Task: estimate the DFT (r2SCAN) result for the 189Os Mössbauer spectrum of Hf2OsH2 (I4/mmm).
Answer: Os Mössbauer isomer shift with respect to the ¹⁸⁹Ir source -1.03 mm/s

Q: What does r²SCAN with HSE06 band edges give for a germanium-for-antimony substitution in Fe1 Pt1 Sb2 Ti2 (I-42d)?
A: The number of singly occupied orbitals in the 0 charge state is 1 and the number of singly occupied orbitals in the -1 charge state is 0.00.

Task: estimate the DFT (r2SCAN) result for ScHfZnGa (P4mm).
Answer: 4s-projected electron count per Ga site in the occupied bands 1.2, Ga 4s-band center vs. E_F (occupied states) -7.04 eV, 4p-projected electron count per Ga site in the occupied bands 2.5 and Ga 4p-band center vs. E_F (occupied states) -2.98 eV

Task: estimate the r²SCAN+rVV10 result for Ga1 Se2 (P-1).
Answer: hole DOS effective mass 3.5 m0, valence band effective density of states N_v at 300 K 1.6e+20 per cm³ and E(VB) − E(VB−1) 1.14 eV

Task: estimate the the study of adsorption in HSE06+D4 (starting from r²SCAN's structures) result for the Cd2 Pt3(1 2 1) surface (P4/m).
Answer: hydrogen adsorption energy E_ads at the HSE06-D4 level -0.84 eV, CO adsorption energy (HSE06+D4) -2.19 eV and HSE06-D4 adsorption energy of H relative to that of CO 1.35 eV

Q: What does r²SCAN shifted to the HSE06 gap give for Ag1 Cu1 O4 Pb1 (Imma)?
A: The n(0) is 3.09, the ε_inf is 9.53, the n at 589 nm is 3.06, the birefringence in the long-wavelength limit is 1.026, the refractive-index anisotropy at 589 nm is 1.554 and the direct optical absorption onset E_onset at 1 μm⁻¹ is 1.38 eV.

Task: estimate the r²SCAN+rVV10 result for Be1 C2 N2 S2 (P3m1).
Answer: atomic volume 14.5 Å3/atom

Task: estimate the r²SCAN with HSE06 band edges result for interstitial H in delafossite CuAlO2 (R-3m).
Answer: acceptor ionization energy (0/-) 2.46 eV and trap depth E_c − E_t (0/-) 1.02 eV

Q: What does DFT (r2SCAN) give for Ca2ZnP2 (Cmc21)?
A: The refractive index n_a (E ∥ a) is 2.926, the refractive index for light polarized along the b axis is 2.870 and the n_c is 2.893.

Task: estimate the rSCAN result for Be1 S2 Zn1 (P-4m2) (ε_biax = -1.5% in the (001) plane).
Answer: E_strained − E_unstrained 3.480 meV per atom and half-trace of the in-plane stress tensor (compression negative) -2.138 GPa

Q: What does DFT (r2SCAN) give for a neutral carbon vacancy (site 1 of 2) in Al1 C3 Hf4 (P6_3/mmc) (48-site supercell)?
A: The density of states N(E) averaged over approximately E_F ± 0.4 eV is 0.248 states/eV per atom.

Q: What does DFT (PBEsol) give for C1 Si3 (R-3m)?
A: The lowest zone-center optical phonon frequency (negative if imaginary) is 87.31 cm-1.

Q: What does DFT (r2SCAN) give for Au1 Ba2 Pd1 (P4/mmm)?
A: The spectral extent of optical hyperbolicity is 0.00 eV and the mean imaginary part of the interband dielectric function from 800 to 2500 nm is 9.2.

Task: estimate the r²SCAN+rVV10 with HSE06 band edges result for an orthorhombic InPO4(011)/ferroelectric orthorhombic ZrO2(100) junction.
Answer: valence band step from ZrO2 to InPO4 -0.32 eV and conduction band step from ZrO2 to InPO4 -1.29 eV

Q: What does DFT (r2SCAN) give for Al1 Ru2 Sc8 (Imm2)?
A: The G is 27.0 GPa, the E is 72.9 GPa, the negative ratio of transverse to axial strain is 0.35, the ρ is 4.26 g/cm^3 and the bulk modulus is 82.4 GPa.

Task: estimate the MACE-MPA-0 (machine-learned potential) result for Fe3Co2Ni5 (P3m1) (remark: without LO-TO splitting).
Answer: highest phonon wavenumber at q = 0 (without LO–TO splitting) 276 cm-1

Q: What does r²SCANh, of the electrons alone, at long wavelengths give for Ca3 O12 Ra1 Ti4 (P4/mmm)?
A: The double refraction is 0.006 and the refr. index is 2.301.

Q: What does DFT (r2SCAN) give for Bi2 Ge3 S6 (C2/m) (remark: has imaginary modes)?
A: The lowest phonon frequency ω_min (imaginary shown as negative) is -92 cm-1, the maximum phonon wavenumber is 300 cm-1 and the frequency of the highest longitudinal optical (LO) mode at the Γ point is 298 cm-1.

Task: estimate the r²SCAN+U shifted to the HSE06 gap result for 1T-Li2MnO2.
Answer: direct optical absorption onset E_onset at 1 μm⁻¹ 5.01 eV, calculated absorption onset energy minus bandgap 0.69 eV, direct optical absorption onset E_onset at 10 μm⁻¹ 5.31 eV, α at 589 nm (direct transitions only) 0.00 per μm and photovoltaic efficiency limit of a 0.5 μm film from direct optical transitions 0.0 %

Task: estimate the r²SCAN+rVV10 result for Ba1 Se2 Y1 (R-3m).
Answer: interband ε_2 at 0.5 eV 8.6, interband ε_2 at 0.75 eV 3.1, interband ε_2 at 1 eV 1.7, interband ε_2 at 1.25 eV 1.1, interband ε_2 at 1.5 eV 0.74 and interband ε_2 at 2 eV 0.60

Task: estimate the SevenNet-0+D3(BJ) (machine-learned potential) result for KY2F7 (Cmmm).
Answer: lowest zone-center optical phonon frequency (negative if imaginary) 37.12 cm-1

Q: What does HSE06+SOC give for ZnSe/AlAs on GaAs(110) (remark: this method failed a lab check: barrier for electrons)?
A: The conduction band step from ZnSe to AlAs is 0.173 eV.

Task: estimate the DFT (r2SCAN) result for O7 P2 W1 (I-42d).
Answer: largest atom-resolved magnetic moment 0.90 Bohr magnetons, magnetisation μ_0M 0.00 T, Fermi-level spin polarization magnitude 0.00 % and min(E_non-FM) − E_FM -6 meV per magnetic atom

Task: estimate the DFT (r2SCAN) result for Pd3 Y1 (P6_3/mmc).
Answer: unscreened free-electron (Drude) plasma energy 3.87 eV, smallest principal Drude plasma energy ħω_p 3.58 eV, lowest plasmon excitation energy 9.86 eV, α_s (opaque sample) 48 %, VLT (10 nm film) 24 % and spectral extent of optical hyperbolicity 0.00 eV

Task: estimate the DFT (r2SCAN) result for Ce2 Eu1 F4 S2 (I4/mmm).
Answer: magnetic moment on the cerium atom 1.01 Bohr magnetons and magnetic moment on the europium atom 6.62 Bohr magnetons

Task: estimate the HSE06+SOC result for the interface of Ga0.6875In0.3125As with In0.25Al0.3125Ga0.4375As on GaAs0.8125Sb0.1875(001).
Answer: conduction band step from Ga0.6875In0.3125As to In0.25Al0.3125Ga0.4375As 0.379 eV, valence band step from In0.25Al0.3125Ga0.4375As to Ga0.6875In0.3125As 0.182 eV, calculated bandgap of Ga0.6875In0.3125As 0.827 eV and calculated bandgap of In0.25Al0.3125Ga0.4375As 1.387 eV

Q: What does DFT (r2SCAN) give for La1 Nb1 O3 (P-3)?
A: The ΔH_f is -3.16 eV/atom.

Q: What does DFT (r2SCAN) give for Ni1 Ti2 (I4/mmm) (ε_biax = +1.2% in the (001) plane)?
A: The atomic volume is 14.6 Å3/atom.
When unstrained Ni1 Ti2 (Fd-3m) is measured, the volume is 14.94 Å³/atom (diffraction).

Task: estimate the DFT (r2SCAN) result for Hf1 Nb1 Ta4 (P-3m1).
Answer: real part of the relative permittivity at 633 nm -7.3 and ε_2 at 633 nm 5.9

Task: estimate the hybrid DFT (HSE06) result for S1 Sb2 Te2 (R-3m).
Answer: assured electron density-of-states effective mass (HSE06) 0.47 m0, minimum direct CB1–CB2 splitting near the CBM (HSE06, up to 5 eV) 0.38 eV and HSE06 mean in-plane electron mass m*_∥ 0.14 m0

Task: estimate the r²SCAN+rVV10 result for Ag2 Al1 Mn1 Te4 (I-4).
Answer: calculated energy band gap 0.00 eV

Q: What does rVV10 give for a 2D sheet of Se1 Sn1 Te1 Zn1 (P6_3mc) (1-layer) (remark: doubtful)?
A: The surface EA is 4.87 eV.